DFT results

compound	space group	system	method	remark	result	experiment
alpha-Al4SiC4	-	-	r2SCAN	signs depend on the cell's orientation	ionic contribution to the electro-optic coefficient r33 0.35 pm/V; ionic contribution to the electro-optic coefficient r13 0.33 pm/V; ionic contribution to the electro-optic coefficient r51 0.18 pm/V	-
wurtz-stannite AgCd2GaS4(010) with a cubic hafnium carbide (100) overlayer	-	-	r2SCAN+rVV10	this method failed a lab check: work of separation	work of interfacial separation 0.897 J m-2	-
Ag3 In3 Ni4	P2/m	-	r2SCAN	-	Debye temperature from elastic constants 243.3 K	-
K1 Nb1 S2	P63/mmc	-	HSE06	-	theoretical minimum direct band gap 1.49 eV; theoretical band gap with SOC 1.09 eV	-
glassy In2O3–SnO2 (66.7 mol% In2O3, 33.3 mol% SnO2)	-	-	r2SCAN+rVV10	a learned potential made the glass	clamped-ion relative permittivity 4.49; relative permittivity εr (static) 16.4	-
KPb2Br5	I4/mcm	electrons	HSE06 + SOC	-	Seebeck coefficient at 600 K and a carrier concentration of 1e+18 cm⁻³ -603 μV K⁻¹; Seebeck coefficient at 600 K and a carrier concentration of 1e+19 cm⁻³ -405 μV K⁻¹; Seebeck coefficient at 600 K and a carrier concentration of 1e+20 cm⁻³ -214 μV K⁻¹; Seebeck coefficient at 600 K and a carrier concentration of 1e+21 cm⁻³ -80 μV K⁻¹	-
tetragonal PbTiO3	P4mm	-	HSE06	-	cell length a 3.808 angstrom; lattice parameter c 4.682 angstrom; density 7.413 g/cc; ⟨dNN⟩ 1.966 angstrom	a = 3.897 Å (tetragonal perovskite, ceramic, X-ray diffraction), density = 7.82 g/cm³ (macedonite, tetragonal, natural mineral)
Na1 Pr1 Se3 Sn1	P3m1	(01-12) facet	r2SCAN+rVV10	-	surface energy per unit area 0.46 J m-2	-
Co1 Li2 O4 Tl1	I-42m	-	r2SCAN+U	-	average QTAIM atomic volume of Li 3.0 Å³; average QTAIM atomic volume of Tl 18.5 Å³; average QTAIM atomic volume of Co 9.5 Å³; average QTAIM atomic volume of O 15.0 Å³	-
Np3 Rb3 Se8 Th1	C2/m	-	r2SCAN+rVV10	-	E_above_hull 51 meV/atom; cohesive energy 4.81 eV per atom; density 5.85 g/cc; ΔEf with SOC -1.752 eV per atom	-
C10H12CdN4O4	P-1	S on O's site, site 2i at 0.13 0.29 0.89, in equilibrium with the phases into which the crystal would decompose	r2SCAN+rVV10 with HSE06 band edges	further charges may be stable	formation energy E_f of the defect with charge 0 for a Fermi level at the top of the valence band 1.75 eV	-
Pd3Se2	R32	at 7.5 GPa	PBEsol+SOC	-	electronic DOS in a window of about ±0.2 eV centered on the Fermi energy 0.343 states/eV per atom	-
F6 In1 Li2 Rb1	R-3	-	r2SCAN	-	E_form -3.02 eV per atom	-
P8 Sr5	C2/m	S at the P position, site multiplicity 4, Wyckoff letter i, coordinates 0.29, 0, 0.74	HSE06	further charges may be stable	transition level (+1/-1) above Ev 1.23 eV; transition level (+1/-1) below Ec 0.64 eV	-
Ba1 S6 Te3	Cmc21	-	r2SCAN+rVV10	-	E_above_hull 67 meV/atom; cohesive energy 3.30 eV per atom; density 4.35 g/cc; ΔEf with SOC -0.472 eV per atom	-
Fe1 N4	P-1	-	SevenNet-l3i5 (machine-learned potential)	doubtful: it relaxed to a cell whose proportions differ from the given one's by over 8%	volume 7.3 Å3/atom	-
CsRbMnF6	F-43m	-	HSE06	-	maximum magnitude of the atomic-sphere moment μ(Mn) 2.54 μ_B	-
Al1 Cu1 Ga1 Zr1	Pmmm	-	r2SCAN	-	theoretical bandgap energy 0.00 eV	-
RuIr3	Pm-3m	-	r2SCAN	-	density 19.95 g/cc; ⟨dNN⟩ 2.712 angstrom; cell length a 3.835 angstrom; avg. NN distance at the Ru site (12 neighbors) 2.712 angstrom	-
Fe3 Nb2 Pt4	C2/m	-	r2SCAN + SOC	-	magnetic anisotropy constant K 1.21 MJ/m³; magnetocrystalline anisotropy energy 0.33 meV per magnetic atom; anisotropy field 4.2 T; dimensionless magnetic hardness (κ) 1.72; theoretical maximum energy product 103 kJ/m³; magnetic polarization J (spin only) 0.72 T	-
amorphous AlN	-	F on N's site	HSE06	this method failed its lab check in oxides; a learned potential made the glass; the carrier often lies away from the defect	SD of the (+2/+1) level above EV over sites 0.36 eV; SD of the (+1/0) level above EV over sites 0.37 eV; SD of the (+2/0) level above EV over sites 0.32 eV	-
Ba1 Dy2 O5 Pd1	P4/mbm	Pd antisite on the Ba site	r2SCAN with HSE06 band edges	-	unpaired electron count at charge +1 1; unpaired electron count at charge -1 1; unpaired electron count at charge -2 0.00	-
orthorhombic CrAs	-	-	HSEsol	in its own antiferromagnetic order	total magnetic moment per atom 0.00 μ_B/atom	CrAs (zincblende, F-43m): saturation moment per atom = 1.5 μB (film, 300 K, epitaxial on GaAs(001), field in plane, SQUID magnetometry)
Rh2PtIn	I4/mmm	-	PET-OMAD-S (machine-learned potential)	-	elastic stiffness c44 117.1 GPa; VRH Poisson's ratio 0.340; longitudinal wave velocity of the polycrystalline aggregate 4.924 km/s; transverse elastic wave velocity in the polycrystal 2.427 km/s; Debye temperature from elastic constants 327.8 K	-